First-principles data

At the HSE06+D3(BJ) level, triclinic ordered AuSI0.75Br0.25 in P1, triclinic shows a mean atomic volume of 26.0 Å3/atom. According to r²SCAN, orthorhombic AgRuMg4La2 in Amm2, orthorhombic has a mean atomic volume of 24.4 Å3/atom. According to BEEF-vdW, trigonal Ga2NbZr3N2 in P3m1, trigonal has a mean atomic volume of 15.8 Å3/atom. According to r²SCAN+rVV10, monoclinic B4O5F2 in C2/m, monoclinic has a mean atomic volume of 11.1 Å3/atom. At the HSE06 level, A15 Ta3Si in Pm-3n shows a mean atomic volume of 16.6 Å3/atom. At the r²SCAN level, rhombohedral Pt5Pd3 in R-3m, rhombohedral shows a mean atomic volume of 15.1 Å3/atom. At the r²SCAN+U level, Cu3Al2(SeO3)6 in P21/c shows a mean atomic volume of 12.8 Å3/atom. According to PBEsol, cubic Pb3BaF8 in Pm-3m, cubic has a mean atomic volume of 17.6 Å3/atom. According to r²SCAN, monoclinic TcLiF5 in C2/c, monoclinic has a mean atomic volume of 13.6 Å3/atom. At the r²SCAN+rVV10 level, LaYAg2Bi4 in P4mm shows a mean atomic volume of 27.0 Å3/atom. At the r²SCAN level, cubic AlZrRh2 in Fm-3m, cubic shows a mean atomic volume of 15.6 Å3/atom. At the r²SCAN level, La2FeCoGe4 in Amm2 shows a mean atomic volume of 19.8 Å3/atom. According to r²SCAN, tetragonal Ga3Pt4PdCa2 in P-4m2, tetragonal has a mean atomic volume of 18.5 Å3/atom. At the HISS level, orthorhombic Y2LaO4 in Cmcm, orthorhombic shows a mean atomic volume of 14.6 Å3/atom. At the BEEF-vdW level, orthorhombic Co2ScCSi in Fmm2, orthorhombic shows a mean atomic volume of 11.3 Å3/atom. According to r²SCAN, monoclinic ordered In0.5Ga0.5AlO3 in C2/c, monoclinic has a mean atomic volume of 11.6 Å3/atom. At the r²SCAN level, Fe2VSe4 in Cm shows a mean atomic volume of 19.2 Å3/atom. According to r²SCAN+rVV10, rhombohedral ZnNi2Sr2 in R-3m, rhombohedral has a mean atomic volume of 26.7 Å3/atom. According to r²SCAN+rVV10, PtInS4 in P3 has a mean atomic volume of 22.6 Å3/atom. According to r²SCAN+rVV10, monoclinic AlGa2Te3 in C2/m, monoclinic has a mean atomic volume of 30.8 Å3/atom. According to r²SCAN, orthorhombic In3BP4 in Amm2, orthorhombic has a mean atomic volume of 21.9 Å3/atom. At the r²SCAN+rVV10 level, orthorhombic ytterbium(II) bromide in Pbca, orthorhombic shows a mean atomic volume of 28.6 Å3/atom. When YbBr2 (Pnnm) is measured, the volume is 33.46 Å³/atom (diffraction). At the rev-vdW-DF2 level, tetragonal W2LaSi2C in P4/mmm, tetragonal shows a mean atomic volume of 16.4 Å3/atom. According to r²SCAN+rVV10, hexagonal SnRhLa in P-62m, hexagonal has a mean atomic volume of 22.7 Å3/atom. According to r²SCAN+rVV10, rhombohedral carbon in R-3m, rhombohedral has a mean atomic volume of 8.9 Å3/atom. Experiment gives C (Fd-3m) a volume of 5.67 Å³/atom (293 K, diffraction). At the r²SCAN+rVV10 level, tetragonal InLa2SrO in P4/mmm, tetragonal shows a mean atomic volume of 26.4 Å3/atom. At the r²SCAN+U level, monoclinic VNa2Cs3F9 in C2/m, monoclinic shows a mean atomic volume of 17.6 Å3/atom. At the r²SCAN level, orthorhombic yttrium(III) telluride in Fddd, orthorhombic shows a mean atomic volume of 35.4 Å3/atom. According to r²SCAN, rhombohedral La2Po3 in R-3m, rhombohedral has a mean atomic volume of 43.6 Å3/atom. At the r²SCAN level, tetragonal Ga4MgSr2Ge3 in P-4m2, tetragonal shows a mean atomic volume of 22.4 Å3/atom. According to r²SCAN, Ga2Si2O7 in C2/c has a mean atomic volume of 11.1 Å3/atom. At the r²SCAN level, Y4Ag3Al in P4/mmm shows a mean atomic volume of 23.8 Å3/atom.